DFT results

At the HSEsol level, a neutral La interstitial in La4Pt3Au (space group Pmm2) (32-atom cell) shows an electronic density of states near the Fermi level (within about 0.4 eV) of 0.620 states/eV per atom.
At the r²SCAN+SOC level, a neutral In antisite on the Hf site (site 2 of 2) in Hf2InTe4 (space group P2/m, monoclinic) (28-atom simulation cell) shows an electronic density of states near the Fermi level (within about 0.4 eV) of 0.328 states/eV per atom.
At the SOGGA level, Y2BiSe (space group Fd-3m, cubic) (in the Y2BiTe lattice) shows an electronic density of states near the Fermi level (within about 0.4 eV) of 0.453 states/eV per atom.
According to r²SCAN, EuCoO3 (space group Pnma, orthorhombic) has an electronic density of states near the Fermi level (within about 0.4 eV) of 0.508 states/eV per atom, a spin polarisation of the electronic states near the Fermi level of 59.82 % and a largest on-site spin moment of 6.195 μ_B.
According to r²SCAN+SOC, a substitutional Cd impurity at the In site in PdAu4In2 (space group Cmmm, orthorhombic) (sublattice concentration 1/8) has an electronic density of states near the Fermi level (within about 0.4 eV) of 0.349 states/eV per atom.
According to PBEsol, LuAg2O4 (space group I41/a, tetragonal) (remark: doubtful: the cells may be in different spin or electronic states, so their differences needn't come from the stated change) has an electronic density of states near the Fermi level (within about 0.4 eV) of 0.524 states/eV per atom.
According to HSE12, a substitutional Cu impurity at the Ag site in MgTiAuAg (space group F-43m, cubic) (sublattice concentration 1/8) has an electronic density of states near the Fermi level (within about 0.4 eV) of 0.418 states/eV per atom.
According to r²SCAN, a substitutional Pd impurity at the Rh site in BaRh2In9 (space group P6/mmm, hexagonal) (sublattice concentration 1/4) has an electronic density of states near the Fermi level (within about 0.4 eV) of 0.308 states/eV per atom.
At the rVV10 level, Nb2NiSi2 (space group Immm) shows an electronic density of states near the Fermi level (within about 0.4 eV) of 0.369 states/eV per atom.
At the HISS level, a substitutional Li impurity at the Ga site in LaRu2Ga2B (space group P4/mmm, tetragonal) (sublattice concentration 1/8) shows an electronic density of states near the Fermi level (within about 0.4 eV) of 0.279 states/eV per atom.
According to SCAN+rVV10, a substitutional S impurity at the O site in Cu6InO8 (space group I4/mmm, tetragonal) (sublattice concentration 1/16) has an electronic density of states near the Fermi level (within about 0.4 eV) of 0.431 states/eV per atom.
According to PBEsol, a neutral Al-site vacancy (next to 1 Al and 2 Ge) in La2Al2Ge (space group Cmcm, orthorhombic) (30-atom simulation cell) has an electronic density of states near the Fermi level (within about 0.4 eV) of 0.744 states/eV per atom.
According to r²SCAN+D3(BJ)-ATM, Ti3IrO (space group I4/mcm, tetragonal) has an electronic density of states near the Fermi level (within about 0.4 eV) of 0.713 states/eV per atom.
At the r²SCAN+D3(BJ)-ATM level, a neutral interstitial O atom in Ti10Si7 (space group P-31m, trigonal) (34-atom simulation cell) shows an electronic density of states near the Fermi level (within about 0.4 eV) of 0.570 states/eV per atom.
According to HSE06, S substituting for Se in Pd3Tl2Se2 (space group R-3m) (1 in 8) has an electronic density of states near the Fermi level (within about 0.4 eV) of 0.409 states/eV per atom.
At the r²SCAN+rVV10 level, magnetite (Fe3O4) (space group Fd-3m) (at 15 GPa) shows an electronic density of states near the Fermi level (within about 0.4 eV) of 0.418 states/eV per atom and a spin polarisation of the electronic states near the Fermi level of -98.21 %.
According to PBEsol, CeCuOS (space group P4/nmm, tetragonal) has an electronic density of states near the Fermi level (within about 0.4 eV) of 1.618 states/eV per atom, a spin polarisation of the electronic states near the Fermi level of 76.46 % and a largest on-site spin moment of 0.780 μ_B.
At the r²SCAN+SOC level, RuSn5Pb3 (space group P-62m) shows an electronic density of states near the Fermi level (within about 0.4 eV) of 0.543 states/eV per atom.
According to HSE06, HfGeSe4 (space group I41/a, tetragonal) ([100] axis strained uniaxially by -1.2%) has an electronic density of states near the Fermi level (within about 0.4 eV) of 0.119 states/eV per atom, an energy relative to the unstrained structure of 1.207 meV atom⁻¹ and a uniaxial stress (tension positive) of -1.444 GPa.
At the OFR2 level, V3Re4 (space group R-3, rhombohedral) shows an electronic density of states near the Fermi level (within about 0.4 eV) of 0.682 states/eV per atom.
According to SCAN+rVV10, Ti3Ge (space group Pm-3n, cubic) has an electronic density of states near the Fermi level (within about 0.4 eV) of 1.332 states/eV per atom.
At the PBEsol level, WRhNi2 (space group P4/mmm, tetragonal) shows an electronic density of states near the Fermi level (within about 0.4 eV) of 1.062 states/eV per atom.
According to r²SCAN, a neutral Sc antisite on the Te site in Sc10Ge3Te3 (space group P-62m, hexagonal) (32-atom simulation cell) has an electronic density of states near the Fermi level (within about 0.4 eV) of 0.835 states/eV per atom.
At the r²SCAN level, a neutral Ir-site vacancy in Ti2IrCo2PtAl2 (space group P-4m2, tetragonal) (32-atom simulation cell) shows an electronic density of states near the Fermi level (within about 0.4 eV) of 0.318 states/eV per atom, a spin polarisation of the electronic states near the Fermi level of 81.93 %, a total spin magnetic moment of the cell of 9 μ_B and a largest on-site spin moment of 1.530 μ_B.
At the HISS level, TaFeCoSi (space group F-43m, cubic) shows an electronic density of states near the Fermi level (within about 0.4 eV) of 0.180 states/eV per atom, a spin polarisation of the electronic states near the Fermi level of 16.48 % and a largest on-site spin moment of 1.393 μ_B.
According to HSEsol, Ag4InGa (space group C2/m) (2 + 2 superlattice) (remark: doubtful: the k-mesh, or the interpolation on it, may be too coarse) has an electronic density of states near the Fermi level (within about 0.4 eV) of 0.245 states/eV per atom.
At the r²SCAN+SOC level, a substitutional Hg impurity at the Ga site in Y5Ir2Ga (space group Fmmm, orthorhombic) (sublattice concentration 1/4) shows an electronic density of states near the Fermi level (within about 0.4 eV) of 0.835 states/eV per atom.
According to HSE12, a substitutional Pb impurity at the As site in Pd3As (space group P1, triclinic) (sublattice concentration 1/8) has an electronic density of states near the Fermi level (within about 0.4 eV) of 0.295 states/eV per atom.
At the HSE06 level, NiPt (space group P2/m) (+1% uniaxial strain along [001]) shows an electronic density of states near the Fermi level (within about 0.4 eV) of 0.340 states/eV per atom, a spin polarisation of the electronic states near the Fermi level of -20.23 % and a largest on-site spin moment of 1.288 μ_B. Experiment gives unstrained Ni0.5Pt0.5 (alloy, Fm-3m) an ordered moment of 0.28 μB (for Ni, magnetic diffuse neutron scattering).
At the PBEsol level, Ni8Li3Cu (space group P-3m1, trigonal) shows an electronic density of states near the Fermi level (within about 0.4 eV) of 1.215 states/eV per atom, a spin polarisation of the electronic states near the Fermi level of -41.56 %, a Voigt–Reuss–Hill shear modulus of 64.30 GPa, an E_Hill of 167.2 GPa, a second-order elastic constant C11 of 283.5 GPa and a second-order elastic constant C12 of 103.0 GPa.
At the PBEsol level, a substitutional Sc impurity at the Ti site in TiIrSi (space group Pnma, orthorhombic) (sublattice concentration 1/8) shows an electronic density of states near the Fermi level (within about 0.4 eV) of 0.616 states/eV per atom.
According to HSE12, Pd9CdIn2 (space group P-3m1, trigonal) has an electronic density of states near the Fermi level (within about 0.4 eV) of 0.474 states/eV per atom and an E_mix (ref. Pd3In and Pd3Cd, both Pm-3m) of -2.024 meV atom⁻¹.